Computed values

## Ba1 O6 Sb2 (P-31m)
r2SCAN+rVV10 results
modulus of rigidity (G): 44 GPa
Young's modulus: 116 GPa

## Ba1 Pt2 S3 (P4_12_12)
r²SCAN results
modulus of rigidity (G): 13.0 GPa
Young's modulus: 36.7 GPa
Poisson ratio (ν): 0.41
mass per unit volume: 7.20 g/cm^3
bulk modulus B: 70.0 GPa
universal elastic anisotropy (A_U): 2.6

## Ga2 Mo1 Nb2 (P4/mbm)
r²SCAN results
modulus of rigidity (G): 93.6 GPa
Young's modulus: 241 GPa
Poisson ratio (ν): 0.29
mass per unit volume: 8.66 g/cm^3
bulk modulus B: 191 GPa
universal elastic anisotropy (A_U): 1.4

## Au1 Rh1 Ti1 Zn1 (P4mm)
r²SCAN results
modulus of rigidity (G): 51.6 GPa
Young's modulus: 140 GPa
Poisson ratio (ν): 0.35
mass per unit volume: 11.3 g/cm^3
bulk modulus B: 160 GPa
universal elastic anisotropy (A_U): 0.93

## spinel Y2ZnSe4
r2SCAN+rVV10 results
modulus of rigidity (G): 25.6 GPa
Young's modulus: 67.7 GPa
Poisson ratio (ν): 0.32
mass per unit volume: 5.00 g/cm^3
bulk modulus B: 63.4 GPa
universal elastic anisotropy (A_U): 0.22

## Mn1 Si1 Zr1 (Pnma)
r²SCAN results
modulus of rigidity (G): 99 GPa
Young's modulus: 236 GPa

## K4CdGa12Sb6P4 (I-43m)
r²SCAN results
modulus of rigidity (G): 34 GPa
Young's modulus: 84 GPa

## Ca8RhAg2 (C2/m)
r²SCAN results
modulus of rigidity (G): 9.1 GPa
Young's modulus: 24.2 GPa
Poisson ratio (ν): 0.32
mass per unit volume: 2.86 g/cm^3
bulk modulus B: 22.4 GPa
universal elastic anisotropy (A_U): 1.7

## Ni1 Ti2 W1 (Fm-3m)
r²SCAN results
modulus of rigidity (G): 84 GPa
Young's modulus: 218 GPa

## Mg2 O6 V1 W1 (P2_1/c)
r2SCAN+U results
modulus of rigidity (G): 94.4 GPa
Young's modulus: 242 GPa
Poisson ratio (ν): 0.28
mass per unit volume: 6.15 g/cm^3
bulk modulus B: 185 GPa
universal elastic anisotropy (A_U): 0.18

## hexagonal-diamond Ge
r²SCAN results
modulus of rigidity (G): 55 GPa
Young's modulus: 132 GPa
experimental value: Ge (cubic, Fd-3m): shear modulus = 53.82 GPa (298 K); Ge (diamond, Fd-3m): Young's modulus = 137.1 GPa (single crystal, in the (111) plane)

## Cu2 Si1 Te3 (Cc)
r2SCAN+rVV10 results
modulus of rigidity (G): 29 GPa
Young's modulus: 75 GPa

## La1 N2 O1 Ta1 (P1)
r²SCAN results
modulus of rigidity (G): 107 GPa
Young's modulus: 273 GPa

## Ba4 In1 Zn3 (I4/mmm)
r²SCAN results
modulus of rigidity (G): 15.5 GPa
Young's modulus: 38.1 GPa
Poisson ratio (ν): 0.23
mass per unit volume: 5.05 g/cm^3
bulk modulus B: 23.1 GPa
universal elastic anisotropy (A_U): 0.22

## Bi3 In3 Y10 (P-62m)
r²SCAN results
modulus of rigidity (G): 41.7 GPa
Young's modulus: 102 GPa
Poisson ratio (ν): 0.22
mass per unit volume: 6.59 g/cm^3
bulk modulus B: 60.2 GPa
universal elastic anisotropy (A_U): 0.06

## EuCu3Mn4O12 (Im-3)
r2SCAN+U results
modulus of rigidity (G): 102 GPa
Young's modulus: 264 GPa
Poisson ratio (ν): 0.29
mass per unit volume: 6.52 g/cm^3
bulk modulus B: 214 GPa
universal elastic anisotropy (A_U): 0.00

## ordered Zr0.6Ti0.4 (C2/c)
r²SCAN results
modulus of rigidity (G): 38.1 GPa
Young's modulus: 101 GPa
Poisson ratio (ν): 0.33
mass per unit volume: 5.83 g/cm^3
bulk modulus B: 100 GPa
universal elastic anisotropy (A_U): 0.10
experimental value: Zr0.6Ti0.4 (alloy, P63/mmc): shear modulus = 33.3 GPa (298 K, ultrasonic sound velocities), Young's modulus = 89.5 GPa (298 K, ultrasonic sound velocities), Poisson's ratio = 0.343 (298 K, ultrasonic sound velocities)

## Bi1 S1 (P-3m1)
r2SCAN+rVV10 results
modulus of rigidity (G): 18.2 GPa
Young's modulus: 46.7 GPa
Poisson ratio (ν): 0.28
mass per unit volume: 7.25 g/cm^3
bulk modulus B: 30.0 GPa
universal elastic anisotropy (A_U): 2.3
experimental value: Bi1 S1 (phase not stated): density = 7.7 g/cm³

## Ca1 Cu4 Ni1 (P-6m2)
r²SCAN results
modulus of rigidity (G): 51.5 GPa
Young's modulus: 134 GPa
Poisson ratio (ν): 0.30
mass per unit volume: 6.81 g/cm^3
bulk modulus B: 112 GPa
universal elastic anisotropy (A_U): 0.10

## Al9 Mn3 Y1 (C2/m)
r²SCAN results
modulus of rigidity (G): 71.2 GPa
Young's modulus: 170 GPa
Poisson ratio (ν): 0.19
mass per unit volume: 4.03 g/cm^3
bulk modulus B: 92.4 GPa
universal elastic anisotropy (A_U): 0.13

## In1 Pd2 Zr1 (Fm-3m)
r²SCAN results
modulus of rigidity (G): 35.6 GPa
Young's modulus: 99.2 GPa
Poisson ratio (ν): 0.39
mass per unit volume: 9.76 g/cm^3
bulk modulus B: 152 GPa
universal elastic anisotropy (A_U): 2.2

## Sr3Fe2RuO9 (P-3m1)
r2SCAN+U results
modulus of rigidity (G): 83.8 GPa
Young's modulus: 216 GPa
Poisson ratio (ν): 0.29
mass per unit volume: 5.77 g/cm^3
bulk modulus B: 169 GPa
universal elastic anisotropy (A_U): 0.24

## C1 Cd2 Cr2 (P-3m1)
r²SCAN results
modulus of rigidity (G): 54 GPa
Young's modulus: 138 GPa

## As2 Ba2 Fe1 (Ibam)
r2SCAN+rVV10 results
modulus of rigidity (G): 21.0 GPa
Young's modulus: 54.1 GPa
Poisson ratio (ν): 0.29
mass per unit volume: 5.38 g/cm^3
bulk modulus B: 42.9 GPa
universal elastic anisotropy (A_U): 0.51